{"compound": "marcasite-type FeP2", "method": "GGA-PBEsol", "Hill-averaged shear modulus GH [GPa]": 165.9, "E_VRH [GPa]": 390.4, "polycrystalline Poisson's ratio ν (Hill average)": 0.177, "aggregate compressional wave velocity VP [km/s]": 8.927, "speed of sound (shear waves, polycrystal) [km/s]": 5.594}
{"compound": "LaRuGe3", "space_group": "I4mm", "method": "r2SCAN+rVV10", "cell volume per atom [Å³/atom]": 19.7}
{"compound": "LiAsO2", "space_group": "C2/c, #15", "method": "r²SCAN", "calculated bandgap [eV]": 4.32}
{"compound": "rock-salt SrO", "space_group": "Fm-3m, #225", "system": "+1.5% biaxial strain in the (001) plane", "method": "GGA-PBEsol", "lowest zone-center optical phonon frequency (negative if imaginary) [cm⁻¹]": 170.8}
{"compound": "Ba4SbTe2F7", "space_group": "P3m1, #156", "method": "HSE06+D3", "total magnetic moment per atom [Bohr magnetons per atom]": 0.00}
{"compound": "rock-salt ZrC", "space_group": "Fm-3m", "system": "-1.5% uniaxial strain along [110]", "method": "GGA-PBE", "cell volume per atom [Å³/atom]": 13.1, "experiment": "unstrained ZrC (Fm-3m): volume = 12.98 Å³/atom (298 K, diffraction)"}
{"compound": "NaCl-type CaSe", "method": "r2SCAN+rVV10", "cell volume per atom [Å³/atom]": 25.8}
{"compound": "AuCu3-type YIn3", "space_group": "Pm-3m", "method": "r2SCAN, from the Fermi surface", "mean plasma frequency [eV]": 6.41}
{"compound": "hexagonal close-packed Re", "system": "at 7.5 GPa", "method": "GGA-PBEsol", "ρ0 × λ (∥ c) [10⁻¹⁶ Ω m²]": 4.433}
{"compound": "MgCu2-type PrNi2", "method": "GGA-PBE", "bulk modulus B [GPa]": 106}
{"compound": "CuNiTe2", "space_group": "P-3m1, #164", "method": "PET-OMat-S (machine-learned potential)", "formation energy [eV atom⁻¹]": -0.09}
{"compound": "TlAlO2", "space_group": "I-42d, #122", "method": "r2SCAN, averaged at 300 K", "direction-averaged hole mass [m_0]": 1.70}
{"compound": "Be", "space_group": "P63/mmc", "system": "+1.5% biaxial strain in the (10-10) plane", "method": "GGA-PBE", "calculated bandgap [eV]": 0.00, "experiment": "unstrained Be (P63/mmc): band gap = 0 eV (a metal, no gap)"}
{"compound": "TlYTe2", "space_group": "R-3m, #166", "method": "r2SCAN+rVV10", "total magnetic moment per atom [Bohr magnetons per atom]": 0.00}
{"compound": "NaZnGe", "space_group": "P4/nmm, #129", "method": "optB88-vdW", "remark": "doubtful", "electronic density of states near the Fermi level (within about 0.2 eV) [states/eV per atom]": 0.292}
{"compound": "HgIBr", "space_group": "Cmc2_1, #36", "method": "r²SCAN", "formation energy [eV atom⁻¹]": -0.46}
{"compound": "PdAlGe", "space_group": "F-43m, #216", "method": "r²SCAN", "D_calc [g/cm³]": 6.62, "ΔE vs. competing phases [meV atom⁻¹]": 167, "atomisation energy per atom [eV atom⁻¹]": 4.31, "density of states at the Fermi level [per eV per atom]": 0.35}
{"compound": "ErIr3Si2", "space_group": "Imma", "method": "GGA-PBE", "modulus of rigidity [GPa]": 102.8, "Young's modulus (Y) [GPa]": 264}
{"compound": "tetragonal CsN3", "method": "r²SCAN", "D_calc [g/cm³]": 3.33, "ΔE vs. competing phases [meV atom⁻¹]": -6, "atomisation energy per atom [eV atom⁻¹]": 3.95, "experiment": "density = 3.5 g/cm³ (approximate)"}
{"compound": "ordered Zr0.5Ti0.5N", "space_group": "R-3m, #166", "system": "neutral zirconium on the titanium site, 28-atom cell", "method": "GGA-PBEsol", "electronic density of states near the Fermi level (within about 0.4 eV) [states/eV per atom]": 0.394}
{"compound": "antiperovskite Ti3InC", "space_group": "Pm-3m", "method": "GGA-PBEsol", "lowest zone-center optical phonon frequency (negative if imaginary) [cm⁻¹]": 168.6, "e-ph coupling constant": 0.257, "mean free path le of conduction electrons at 300 K [nm]": 4.177}
{"compound": "NiCoAl2", "space_group": "R3m, #160", "method": "PET-OMat-S (machine-learned potential)", "cell volume per atom [Å³/atom]": 12.8}
{"compound": "Ba3CoO5", "space_group": "I4/mcm, #140", "method": "r2SCAN+U", "cell volume per atom [Å³/atom]": 17.2}
{"compound": "La3Mn2Ga3O12", "space_group": "R3, #146", "method": "r²SCAN", "cell volume per atom [Å³/atom]": 11.3}
{"compound": "Ti2RuCu", "space_group": "P4/mmm", "method": "LDA", "lowest zone-center optical phonon frequency (negative if imaginary) [cm⁻¹]": 150.0}
{"compound": "GaAlPSb", "space_group": "Pmm2, #25", "system": "-1.2% uniaxial strain along [010]", "method": "GGA-PBEsol", "bulk modulus B [GPa]": 68}
{"compound": "Bi2OTe2", "space_group": "R-3m, #166", "method": "r2SCAN with spin-orbit coupling", "r2SCAN+SOC band gap [eV]": 0.08, "topological Eg (r2SCAN) [eV]": 0.00}
{"compound": "Ba2LaReO6", "space_group": "I4/m, #87", "method": "r²SCAN", "formation energy [eV atom⁻¹]": -2.82}
{"compound": "Ba2La2Mn4O11", "space_group": "Cmmm, #65", "method": "r2SCAN+U", "total magnetic moment per atom [Bohr magnetons per atom]": 0.00}
{"compound": "Hf2Ge", "space_group": "I4/mcm, #140", "system": "at 3 GPa", "method": "PW91", "electronic density of states near the Fermi level (within about 0.2 eV) [states/eV per atom]": 0.386}
{"compound": "Li3Sb", "space_group": "Fm-3m", "system": "-0.75% uniaxial strain along [111]", "method": "MACE-MPA-0 (machine-learned potential)", "cell volume per atom [Å³/atom]": 17.5, "experiment": "unstrained Li3Sb (Fm-3m): volume = 17.64 Å³/atom (diffraction)"}
{"compound": "GaAlP2", "space_group": "P-4m2", "method": "PBE+D3", "cell volume per atom [Å³/atom]": 20.5}